With r2SCAN+rVV10, we obtain for I4 K2 Mg1 (P21/m, no. 11) an average volume per atom of 41.5 A^3/atom. With r²SCAN, we obtain for C1 Cr1 Ti3 (C2/m, no. 12) an average volume per atom of 13.9 A^3/atom. Calculations on B1 Co2 (I4/mcm, no. 140) (+1.6% biaxial strain in the (001) plane) with GGA-PBEsol yield a near-Fermi-level density of states (DOS, window half-width ≈ 0.2 eV) of 1.189 states/eV per atom, a spin polarization ratio near the Fermi energy of -51.98 %, a maximum spin magnetic moment on a single atom of 0.959 Bohr magnetons, an elastic strain energy of 6.608 meV atom⁻¹ and an avg. in-plane stress (+ = tension) of 7.222 GPa. Measurements on unstrained B1 Co2 (I4/mcm) find an ordered moment of 0.81 μB (single crystal, for Co, magnetometry). Calculations on Na2 O2 Pt1 (Immm, no. 71) with r²SCAN yield a bandgap pressure coefficient α_P of 27.5 meV/GPa, a computed change in band gap per unit volumetric strain of -2.07 eV, a computed volume deformation potential of the minimum direct band gap of -0.63 eV and a bulk modulus under hydrostatic loading of 75.4 GPa. With r2SCAN shifted to the HSE06 gap, we obtain for In1 La3 S6 (P21212, no. 18) a computed excess of the optical onset over the energy gap of 0.63 eV, an energy at which direct absorption first reaches 10 per micrometre of 3.31 eV, an α_dir(589 nm) of 0.091 per μm and an ideal PCE at 0.5 μm absorber thickness (direct transitions only) of 10.6 %. Calculations on Cu1 Ga1 Y2 (Fm-3m, no. 225) with r²SCAN yield an average Bader charge of Y of 1.53 e, an average Bader charge of Cu of -1.27 e and an average Bader charge of Ga of -1.80 e. Calculations on In1 Nb3 (Pm-3n, no. 223) with GGA-PBEsol yield a computed band gap of 0.00 eV. When In1 Nb3 (Pm-3n) is measured, the band gap is 0 eV (a metal, no gap). With r2SCAN+rVV10, we obtain for ordered Sr0.8Ca0.2Te (I4/mmm, no. 139) (at 300 K) a third- to second-order force ratio F_3/F_2 in percent at classical thermal displacements of 18, a percentage share of four-phonon interactions in the scattering of heat-conducting phonons of 13 and a coherence contribution to lattice thermal conductivity in percent of 3. With r²SCAN, we obtain for P3 Sc4 (I-43d, no. 220) an interband ε_2 at 0.5 eV of 90, an interband ε_2 at 0.75 eV of 13, an interband ε_2 at 1 eV of 10, an interband ε_2 at 1.25 eV of 17, an interband ε_2 at 1.5 eV of 15 and an interband ε_2 at 2 eV of 10. With r²SCAN, we obtain for H2 O7 P2 Yb1 (C2/c, no. 15) a ħω_p of 0.49 eV, a root-mean-square Fermi velocity of 1.44 ×10⁵ m/s, a ρ_0 × λ of 611 ×10⁻¹⁶ Ω m², a minimum plasma frequency of 0.49 eV, a max. plasma freq. of 0.50 eV and a resistivity scaling figure of merit ρλ for the best axis of 598 ×10⁻¹⁶ Ω m². Calculations on Ge2 Mo1 Ni2 Pd1 (P4mm, no. 99) (-0.5% uniaxial strain along [001]) with GGA-PBEsol yield a wavenumber of the lowest-lying optical phonon at the Brillouin zone centre (negative if imaginary) of 99.42 cm⁻¹. Calculations on p-type carriers in kesterite-type Cu2ZnSiSe4 with r2SCAN+SOC (remark: The undoped crystal's own electrons and holes change the coefficient by 10 μV/K or more up to 10¹⁸ per cm³ at 900 K, and the second set's often at heavier doping and lower temperature too. Those values hang on the gap, and on giving electrons and holes the same relaxation time. r2SCAN usually makes a gap too narrow. HSE06 gives these bands a gap of 1.87 eV) yield a thermoelectric power (TEP) at room temperature with doping of 1e+18 per cubic centimetre of 556 uV/K, a thermoelectric power (TEP) at room temperature with doping of 1e+19 per cubic centimetre of 363 uV/K, a thermoelectric power (TEP) at room temperature with doping of 1e+20 per cubic centimetre of 194 uV/K and a thermoelectric power (TEP) at room temperature with doping of 1e+21 per cubic centimetre of 78 uV/K. With RPA@r2SCAN, we obtain for Cu3In (I4/mmm) a formation enthalpy of -0.03 eV/atom. Calculations on Hf2FePdSb2 (I-42d) with r2SCAN+SOC (remark: The undoped crystal's own electrons and holes change the coefficient by 10 μV/K or more up to 10¹⁹ per cm³ at 900 K, and the second set's often at heavier doping and lower temperature too. Those values hang on the gap, and on giving electrons and holes the same relaxation time. HSE06 gives these bands a gap of 1.20 eV) yield an intrinsic σ/τ along the a axis at 600 K of 0.0016 ×10¹⁸ per Ω m s, an intrinsic σ/τ along the a axis at 900 K of 0.066 ×10¹⁸ per Ω m s, an intrinsic σ/τ along c at 600 K of 0.00069 ×10¹⁸ per Ω m s and an intrinsic σ/τ along c at 900 K of 0.028 ×10¹⁸ per Ω m s. With r²SCAN, we obtain for a Remeika phase La3Rh4Sn13(111) slab (terminated by 3 Sn over Sn and 3 Sn) a workfunction of 4.15 eV. With r2SCAN+U shifted to the HSE06 gap, we obtain for Ca2 Hf1 Mn1 O6 (P21/c, no. 14) a n (λ = 589 nm, E at 18° to c) of 2.27, a real part of the refractive index at 589 nm with the electric field 16° off the a axis of 2.27 and a refractive index n_b at 589 nm of 2.28. With r²SCAN, we obtain for Ni5Ga3Sn2 (Cmcm) an average volume per atom of 14.1 A^3/atom. With RPA+ on r2SCAN's orbitals, we obtain for Mo interstitial migration in In2 O3 (bixbyite, q=+3, unpaired electrons: 3) (remark: At the lowest form or the saddle a carrier is only weakly bound, and spreads over much of the supercell; r2SCAN's gap at that k-point is only 0.20 eV in one structure, and the RPA is unsure at small gaps; r2SCAN's own value at that k-point differs by 0.59 eV from that with the cell's usual sampling, so the defect's levels disperse or its state differs; this method missed its lab check) a migration energy for three-dimensional diffusion of 2.45 eV. Calculations on Al1 Pd2 Pt1 (Fmmm, no. 69) with r²SCAN yield an average volume per atom of 14.6 A^3/atom. Calculations on antisite Se on the Cd sublattice in ordered CdSe0.2S0.8 (R3m, no. 160) (site 3a at 0 0 0.8) with HSE (remark: further charges may be stable) yield a (+2/+1) charge transition level above the VBM of 0.03 eV, a (+2/+1) charge transition level below the CBM of 1.68 eV, a (+1/0) charge transition level above the VBM of 0.31 eV, a (+1/0) charge transition level below the CBM of 1.40 eV, a (0/-1) charge transition level above the VBM of 1.68 eV and a (0/-1) charge transition level below the CBM of 0.04 eV. Calculations on Al1 Co2 Ga1 Mn2 Pd2 (P-4m2, no. 115) with r²SCAN yield an average QTAIM atomic volume of Mn of 10.7 Å3, an average QTAIM atomic volume of Co of 13.8 Å3, an average QTAIM atomic volume of Pd of 18.9 Å3, an average QTAIM atomic volume of Ga of 12.4 Å3 and an average QTAIM atomic volume of Al of 6.6 Å3. Calculations on gamma-Ca2SiO4 with RS-DDH yield a computed smallest direct gap of 7.720 eV. With PET-OMat-S (machine-learned potential), we obtain for Ge4 Pb5 Si3 (P3m1, no. 156) a wavenumber of the lowest-lying optical phonon at the Brillouin zone centre (negative if imaginary) of 14.31 cm⁻¹. Calculations on Mo1 O12 Se3 Y2 (P-1, no. 2) with r²SCAN yield an average Bader charge of Y of 2.34 e, an average Bader charge of Mo of 2.80 e, an average Bader charge of Se of 2.11 e and an average Bader charge of O of -1.15 e. With r2SCAN+rVV10, we obtain for Cs2RhBr2Cl4 (I4/mmm) a net magnetization of 0.11 μB/atom. With r2SCAN+rVV10, we obtain for Br6 Gd1 Pu1 (C2, no. 5) a net magnetization of 0.25 μB/atom. With r²SCAN, we obtain for Hf2Zn2Al (Cmmm) an electronic density of states at the Fermi level N(E_F) of 0.45 per eV per atom. With r²SCAN, we obtain for La5 Pt4 Sc4 (I4/m, no. 87) a La 5d electron count per atom (filled states) of 2.2, a normalized first moment of the occupied La 5d projected density of states about E_F of -1.71 eV, a La 4f electron count per atom (filled states) of 0.2, a normalized first moment of the occupied La 4f projected density of states about E_F of -1.59 eV, a Sc 3d electron count per atom (filled states) of 1.8 and a normalized first moment of the occupied Sc 3d projected density of states about E_F of -1.77 eV. Calculations on Cu3 Gd1 O8 Pb2 Sr2 (P4/mmm, no. 123) with r²SCAN yield an energy of the lowest non-ferromagnetic order relative to the ferromagnetic state of -46 meV per magnetic atom. With r²SCAN, we obtain for SrAg6Al2 (P4/mmm) a real part of the dielectric constant at a wavelength of 633 nm of -17 and an imaginary dielectric function ε_2(633 nm) of 11. With r²SCAN, we obtain for Co1 Ti1 V1 (Amm2, no. 38) a ħω_p of 1.68 eV, a root-mean-square Fermi velocity of 1.42 ×10⁵ m/s, a ρ_0 × λ of 27.0 ×10⁻¹⁶ Ω m², a minimum plasma frequency of 1.43 eV, a max. plasma freq. of 1.89 eV and a resistivity scaling figure of merit ρλ for the best axis of 23.4 ×10⁻¹⁶ Ω m². Calculations on C10H12N2O (P-1, no. 2) with r2SCAN+rVV10 yield an average QTAIM atomic volume of C of 9.8 Å3, an average QTAIM atomic volume of H of 6.2 Å3, an average QTAIM atomic volume of O of 18.0 Å3 and an average QTAIM atomic volume of N of 13.6 Å3.